Calculated properties

crystal & symmetry & case & functional & remark & result & measured \\
\hline
AlAs & - & +1.5% uniaxial strain along [001] & SevenNet-0 (machine-learned potential) & - & strain-induced change in total energy 1.105 meV atom⁻¹; uniaxial stress (tension positive) 1.006 GPa & - \\
AlCa₃Sb₃ & Pnma & - & HSE06 & - & computed Eg 0.97 eV & - \\
Rb4TiO4 & P-421c & - & HSE06 & - & computed Eg 4.67 eV & - \\
GaAl3O6 & R3 & - & GGA-PBE & - & density 4.52 g cm⁻³; signed distance to the hull of all other phases (positive above) 13 meV atom⁻¹; cohesive energy of the solid 5.84 eV atom⁻¹ & - \\
NbZrS₆ & Pm & wavelength: 633, thickness: 10 & r²SCAN, from the optical spectrum & - & plasma frequency of the conduction electrons 1.94 eV & - \\
L11 AgSbTe₂ & - & - & HSE06 & - & computed Eg 0.00 eV & AgSbTe2 (alloy, Fm-3m): optical gap = 0.38 eV (295 K, infrared diffuse reflectance onset) \\
UON & R-3m & - & r²SCAN+rVV10 & - & density 11.80 g cm⁻³; signed distance to the hull of all other phases (positive above) 13 meV atom⁻¹; cohesive energy of the solid 7.20 eV atom⁻¹ & - \\
ScNaS₂ & R3m & - & r²SCAN+rVV10 & - & total (electronic + ionic) dielectric constant 14.1 & - \\
RuSb₂Te & P2₁/c & - & r²SCAN+rVV10 & - & density 7.80 g cm⁻³; signed distance to the hull of all other phases (positive above) -31 meV atom⁻¹; cohesive energy of the solid 4.01 eV atom⁻¹ & - \\
LuNi2In & Fm-3m & - & r²SCAN & - & magnetic moment per atom 0.00 μB per atom & - \\
Mg4Te3Se & Cm & - & GGA-PBEsol & - & direction-averaged hole mass mh (harmonic mean) 0.498 m_0; polycrystalline shear modulus in the Voigt-Reuss-Hill approximation 11.83 GPa; modulus of elasticity (Hill average) 32.18 GPa; largest normal-mode wavenumber at the simulation cell's Brillouin-zone center 286.2 cm-1; mixing enthalpy with respect to P63mc MgTe and P63mc MgSe 14 meV atom⁻¹; ν (Hill average) 0.360 & - \\
CsGeI₃ & Cmc2₁ & - & r²SCAN+rVV10 & - & formation enthalpy -0.93 eV atom⁻¹ & - \\
Zn2SSe & P3m1 & +3% biaxial strain in the (11-20) plane, other dimensions held & HSE06@PBE & - & computed Eg 2.09 eV & - \\
GaBP₂ & P3m1 & - & r²SCAN & - & transverse elastic wave velocity in the polycrystal 4.740 km/s; elastic Debye temperature θD 621.0 K & - \\
IrLi & P6₃/mmc & - & r²SCAN & - & volume 13.3 A^3/atom & IrLi (P-6m2): volume = 13.36 Å³/atom (diffraction) \\
TiRhAl2 & P3m1 & on the lattice of TiAgAl2 & r²SCAN & - & density of electronic states g(E) within roughly 0.2 eV on either side of the Fermi level 0.851 states/eV per atom; mean Fermi speed 2.670 10⁵ m/s; polarization-averaged intraband plasma energy 3.720 eV; intraband plasma energy for polarisation parallel to the basal plane 3.942 eV; unscreened plasma frequency along c 3.230 eV; orientation-averaged ρλ product 10.41 10⁻¹⁶ Ω m² & - \\
hexagonal La2O2S & P-3m1 & - & r²SCAN+rVV10 & - & O p character of the valence band edge 18 % & - \\
A15 HgTi₃ & Pm-3n & - & r²SCAN+rVV10 & - & density 8.36 g cm⁻³; signed distance to the hull of all other phases (positive above) -68 meV atom⁻¹; cohesive energy of the solid 4.04 eV atom⁻¹; density of states at the Fermi level 0.83 per eV per atom & - \\
CuGaSe2, doped with 10^18 cm⁻³ K, grown at 450 °C with anion share 0.8 and copper share 0.5 & - & - & r²SCAN & - & log₁₀ of the valence-band hole concentration in cm⁻³ 20.80; log10 of the compensating charge concentration in cm⁻³ 16.9 & - \\
Ru4AlSi3 & Im-3m & - & GGA-PBEsol & - & density 8.619 g cm⁻³; nearest-neighbor distance averaged over all atoms 2.527 Å; unit-cell parameter a 5.835 Å; Al–neighbour distance averaged over the 8 closest atoms 2.527 Å; Si–neighbour distance averaged over the 8 closest atoms 2.527 Å & - \\
BiCsCl₆ & R-3 & - & r²SCAN+rVV10 & - & formation enthalpy -1.22 eV atom⁻¹ & - \\
Al₂CuSiP₄ & I-42m & - & a learned potential, at 300 K with vibrations, on a structure that the potential relaxed and DFT didn't & - & volume at 300 K from a machine-learned potential including vibrational effects 19.13 A^3/atom & - \\
Mn₃BiBa₃N₃ & Fmmm & - & r²SCAN & - & density 6.49 g cm⁻³; signed distance to the hull of all other phases (positive above) 132 meV atom⁻¹; cohesive energy of the solid 3.93 eV atom⁻¹ & - \\
CdIn2S4 & I-4 & - & r²SCAN & - & computed smallest valence-to-conduction band gap at the same k-point 2.020 eV & CdIn2S4 (Fd-3m): smallest direct gap = 2.62 eV (300 K, absorption) \\
CsAgMnO3 & P21/m & - & HSE06 & - & computed smallest direct band-gap energy Eg,dir 3.30 eV; density 5.48 g cm⁻³ & - \\
Mn₃MgAs₂ & P4/nmm & - & r²SCAN & - & formation enthalpy -0.43 eV atom⁻¹ & - \\
NbTa₃ & Fm-3m & - & GGA-PBE & doubtful: it includes the strain energy of another functional's geometry & mixing energy relative to Nb and Ta in the Im-3m structure 4.366 meV atom⁻¹ & - \\
zinc blende ZnS & F-43m & In at the Zn position, 1 in 16 & r²SCAN+rVV10 & - & total magnetic moment per cell 0.926 Bohr magnetons; maximum spin magnetic moment on a single atom 0.246 Bohr magnetons & - \\
TaBr₂F₂ & Cmmm & - & r²SCAN & - & minimum principal-axis plasma energy ħω_p,min 0.02 eV; solar absorptivity of a planar surface 74 %; LSPR quality factor −ε′/ε″ (λ = 633 nm) 0.00; 633 nm reflectivity 23 %; luminous transmittance in daylight (10 nm film) 96 % & - \\
AlLaSrO₄ & I4mm & - & r²SCAN & - & magnetic moment per atom 0.00 μB per atom & - \\
Co₂MgY₂ & P4/mbm & - & r²SCAN & - & density 5.07 g cm⁻³; cohesive energy of the solid 3.93 eV atom⁻¹; density of states at the Fermi level 0.651 per eV per atom & - \\
Hg₄SrBa & P6/mmm & - & r²SCAN & - & formation enthalpy -0.57 eV atom⁻¹ & - \\